DFT results

Q: What does DFT-HSE06 give for CuS (R3m)?
A: The electronic density of states near the Fermi level (within about 0.2 eV) is 0.600 states/eV per atom.

Task: estimate the DFT-HSE06 result for the ScTiPd2(110) surface (No. 123) (6.7 Å thick film).
Answer: electronic density of states near the Fermi level (within about 0.2 eV) 0.510 states/eV per atom

Q: What does r²SCAN+SOC give for the Au4Sn2Bi3(110) surface (No. 12) (7.9 Å thick film)?
A: The electronic density of states near the Fermi level (within about 0.2 eV) is 0.375 states/eV per atom.

Task: estimate the optB88-vdW result for PtB (No. 63) (with the lattice vectors of NiB).
Answer: electronic density of states near the Fermi level (within about 0.2 eV) 0.172 states/eV per atom and mean magnitude of the group velocity on the Fermi surface 9.012 10⁵ m/s

Task: estimate the mBEEF result for Co3CuAl4 (No. 10) (ε = +3.6% along [001], all other strain components zero).
Answer: electronic density of states near the Fermi level (within about 0.2 eV) 0.471 states/eV per atom, energy relative to the unstrained structure 13.56 meV atom⁻¹ and axial stress under uniaxial loading (tensile positive) 10.11 GPa

Task: estimate the DFT-r2SCAN result for Mn4FePtCo4 (No. 99).
Answer: electronic density of states near the Fermi level (within about 0.2 eV) 0.822 states/eV per atom, spin polarization near EF 29.77 %, G_VRH 95.82 GPa, Young's modulus (Voigt–Reuss–Hill average) 243.7 GPa, single-crystal elastic constant C11 270.2 GPa and single-crystal elastic constant C12 122.0 GPa

Task: estimate the DFT (LDA) result for Fe6GaTl (No. 123) ((001) plane strained biaxially by -1.5%).
Answer: electronic density of states near the Fermi level (within about 0.2 eV) 0.589 states/eV per atom, spin polarization near EF -9.63 %, largest local spin magnetic moment μ_spin 2.317 μ_B, MAE per atom (> 0 for easy axis) 0.052 meV atom⁻¹, K_MCA (> 0 for an easy axis) 0.687 MJ/m³ and orbital magnetic moment of the most magnetic element 0.070 μ_B

Q: What does HSE12s give for the RhPt(110) surface (No. 141) (6.8 Å thick film)?
A: The electronic density of states near the Fermi level (within about 0.2 eV) is 0.842 states/eV per atom.

Task: estimate the GFN1-xTB (tight binding) result for TiWSSe3 (No. 156) (remark: doubtful: it relaxed to a cell whose proportions differ from the given one's by over 8%).
Answer: electronic density of states near the Fermi level (within about 0.2 eV) 0.735 states/eV per atom

Task: estimate the vdW-DF2 result for ZrNi2In5 (No. 139) ((001) plane strained biaxially by +1.5%).
Answer: electronic density of states near the Fermi level (within about 0.2 eV) 0.474 states/eV per atom, energy relative to the unstrained structure 2.591 meV atom⁻¹ and half-trace of the in-plane stress tensor (compression negative) 1.273 GPa

Q: What does HISS give for TiSiGe (No. 38) ((010) plane strained biaxially by -0.75%)?
A: The electronic density of states near the Fermi level (within about 0.2 eV) is 0.159 states/eV per atom, the energy relative to the unstrained structure is 1.544 meV atom⁻¹ and the half-trace of the in-plane stress tensor (compression negative) is -2.284 GPa.

Task: estimate the rVV10 result for Re2MoSe2Te4 (P3m1).
Answer: electronic density of states near the Fermi level (within about 0.2 eV) 0.616 states/eV per atom, spin polarization near EF 24.20 % and largest local spin magnetic moment μ_spin 0.638 μ_B

In the lab, CoPt (P4/mmm) shows an ordered moment of 1.7 μB (for Co, on a powder).
Q: What does DFT (LDA) give for CoPt (No. 129) (with the lattice vectors of RuPt)?
A: The electronic density of states near the Fermi level (within about 0.2 eV) is 1.125 states/eV per atom, the mean magnitude of the group velocity on the Fermi surface is 3.514 10⁵ m/s, the spin polarization near EF is -53.36 % and the largest local spin magnetic moment μ_spin is 1.803 μ_B.

Q: What does DFT-HSE06 give for YTiIr2 (No. 123)?
A: The electronic density of states near the Fermi level (within about 0.2 eV) is 0.625 states/eV per atom and the mean magnitude of the group velocity on the Fermi surface is 3.746 10⁵ m/s.

Q: What does DFT-PBEsol give for TaW2Nb (C2/m)?
A: The electronic density of states near the Fermi level (within about 0.2 eV) is 0.727 states/eV per atom, the mean magnitude of the group velocity on the Fermi surface is 6.367 10⁵ m/s, the G_VRH is 84.95 GPa, the Young's modulus (Voigt–Reuss–Hill average) is 229.6 GPa, the intraband plasma frequency ωp (isotropic average) is 7.938 eV and the (ρλ)_avg over directions is 6.639 10⁻¹⁶ Ω m².

Task: estimate the DFT-PBEsol result for Sc4AgGa2In (No. 166) (under 12 GPa).
Answer: electronic density of states near the Fermi level (within about 0.2 eV) 0.852 states/eV per atom